First-principles data

Calculations on the (110) surface of Ti3MnPd4 (space group P4/mmm) (8.7 Å film) with HSE06 hybrid DFT yield an electron work function of 4.29 eV.
With r2SCAN+rVV10, we obtain for intermetallic Sr2IrCu (space group R3m, rhombohedral) a Bader partial charge averaged over Sr sites of 0.97 e, a Bader partial charge averaged over Ir sites of -1.56 e and a Bader partial charge averaged over Cu sites of -0.37 e.
Calculations on bismuth tin telluride (Bi2Sn2Te5) (space group P-3m1, trigonal) with HSE06 with spin–orbit coupling yield an intrinsic carrier concentration ni at room temperature of 7.7e+18 cm^-3, an intrinsic carrier concentration ni at T = 600 K of 3.2e+19 cm^-3 and an intrinsic carrier concentration ni at T = 900 K of 6.8e+19 cm^-3.
With HSE06 hybrid DFT, we obtain for Hf_i in calcium hafnium oxide (Ca6HfO8) (space group Fm-3m, cubic) (remark: further charges may be stable) a transition level ε(+4/+3) measured from the VBM of 4.09 eV, a transition level ε(+4/+3) measured down from the CBM of 1.76 eV, a transition level ε(+1/0) measured from the VBM of 4.87 eV and a transition level ε(+1/0) measured down from the CBM of 0.98 eV.
With r2SCAN+rVV10 with HSE06 band edges, we obtain for S_i in potassium neodymium sulfide (KNdS2) (space group R-3m, rhombohedral) (Δμ at the growth limit of lowest defect ΔHf) (remark: further charges may be stable) a formation energy E_f of the defect with charge +3 for a Fermi level at the top of the valence band of 0.55 eV, a formation energy E_f of the defect with charge +2 for a Fermi level at the top of the valence band of 0.23 eV, a formation energy E_f of the defect with charge +1 for a Fermi level at the top of the valence band of 0.88 eV, a formation energy E_f of the defect with charge 0 for a Fermi level at the top of the valence band of 1.33 eV and a formation energy E_f of the defect with charge -2 for a Fermi level at the top of the valence band of 7.01 eV.
With PBEsol+DMFT, we obtain for intermetallic Ta2NbIr (space group P42/mmc, tetragonal) a maximum PM-phase persistent d-shell moment of 0.073 Bohr magnetons, a largest instantaneous d-electron local moment of 1.712 Bohr magnetons and a m*/m_band of 1.034.
With optB88-vdW, we obtain for intermetallic TaMo2W3 (space group P4/mmm, tetragonal) an enthalpy of formation of -0.06 eV/atom.
Calculations on Cr6Ti3Zr3Ge5Si(11-22) surface (space group P-62m, hexagonal) with r2SCAN meta-GGA yield a surface energy per unit area of 1.85 J/m².
With MACE-MPA-0+D3(BJ) (machine-learned potential), we obtain for SnGe (space group P3m1) (+1.5% biaxial strain in the (11-20) plane) a lowest Γ-point phonon frequency excluding acoustic modes (imaginary reported as negative) of 34.68 cm⁻¹.
Calculations on intermetallic BaCaAg4Sn4 (space group Cmmm, orthorhombic) with r2SCAN meta-GGA yield a V/N of 25.9 A^3/atom.
Calculations on V-phase AlSc2Si2(100) surface (9.8-Å-thick slab) with r2SCAN meta-GGA (remark: doubtful) yield a density of electronic states g(E) within roughly 0.2 eV on either side of the Fermi level of 0.590 states/eV per atom.
Calculations on a-Si19.9Ti7.4Ca4.6B3.5O64.5 with r2SCAN+rVV10 (remark: a learned potential made the glass) yield a Cahill–Pohl κ_min at room temperature of 1.0 W/(m·K), a Cahill-Pohl minimum thermal conductivity at high temperature of 1.1 W/(m·K), a speed of sound (longitudinal) of 5.52 km/s and a vT of 3.11 km/s.
Calculations on 8H-SiC (space group P63mc) (-2.4% biaxial strain in the (11-20) plane, other dimensions held) with mBJ yield a hole eff. mass (directional harmonic avg.) of 0.602 m_e. As measured, unstrained SiC (α, hexagonal, P63mc) has a hole mass of 1 m_e.
With r2SCAN shifted to the HSE06 gap, we obtain for intermetallic Cs4CdZnSn2 (space group C2/m, monoclinic) a calculated absorption onset relative to the band gap of 0.12 eV, a photon energy hν at the 10 per micron onset of direct absorption of 1.58 eV, an α at 589 nm (direct transitions only) of 38 per μm and a photovoltaic efficiency limit of a 0.5 μm film from direct optical transitions of 23.8 %.
Calculations on intermetallic Sc2NiGa2 (space group Amm2, orthorhombic) with r2SCAN meta-GGA yield a V/N of 17.1 A^3/atom.
Calculations on ScZrPt4Ga2 (space group P-6m2) with r2SCAN meta-GGA yield a bulk modulus of 177 GPa.
With r2SCAN meta-GGA, we obtain for SrBiO3 (space group R3) (at 300 K) a Λ_median of heat-carrying phonons of 29 nm, a median speed of heat-carrying phonons of 2.2 km/s and a median phonon lifetime (heat-carrying modes) of 11 ps.
With r2SCAN+U, we obtain for GdNiSO7H3 (space group Pnma, orthorhombic) (remark: without LO-TO splitting) a highest-frequency Γ mode without LO–TO splitting of 3635 cm⁻¹.
With r2SCAN+U, we obtain for manganese niobium oxide (Mn4Nb2O9) (space group P-3c1, trigonal) a pressure coefficient of the band gap dE_g/dP of -26.3 meV/GPa, a calculated change in band gap per unit volumetric strain of 4.06 eV, a calculated hydrostatic deformation potential of the lowest direct gap (dE/d ln V) of 4.06 eV, a volume dependence of the magnetic moment, ∂ln m/∂ln V of 0.13 and a bulk modulus under hydrostatic loading of 154 GPa. Experiment gives it a bulk modulus of 145.9 GPa (powder, high-pressure synchrotron XRD).
Calculations on intermetallic YCo3(0001) surface (space group R-3m, rhombohedral) (terminated by a half-occupied layer of Co, with Y beneath) with r2SCAN meta-GGA yield a direction-averaged surface stress (tensile positive) of 3.4 N/m.
With r2SCAN meta-GGA, we obtain for intermetallic Fe2CoAl (space group P4mm, tetragonal) a volume dependence of the magnetic moment, ∂ln m/∂ln V of 0.74 and a bulk modulus under hydrostatic loading of 165 GPa.
With DFT (PBEsol), we obtain for InAg2BS4 (space group I-4, tetragonal) ((001) in-plane biaxial strain of +3%, no out-of-plane cell relaxation) (remark: without LO-TO splitting) a highest-frequency Γ mode without LO–TO splitting of 565 cm⁻¹.
Calculations on MoCrSe2S2 (space group P-6m2, hexagonal) with r2SCAN+rVV10 yield a vibrational Helmholtz energy A_vib at 50 K of 45 meV per atom, a vibrational Helmholtz energy A_vib at 100 K of 43 meV per atom, a vibrational Helmholtz energy A_vib at 200 K of 30 meV per atom, a vibrational Helmholtz energy A_vib at 298 K of 8 meV per atom, a vibrational Helmholtz energy A_vib at 600 K of -100 meV per atom and a vibrational Helmholtz energy A_vib at 1000 K of -302 meV per atom.
Calculations on intermetallic Pd4AgAuSn2 (space group P4/mmm, tetragonal) (1:1 superlattice) with PET-MAD-S 1.6 (machine-learned potential) yield a bulk modulus of 123 GPa.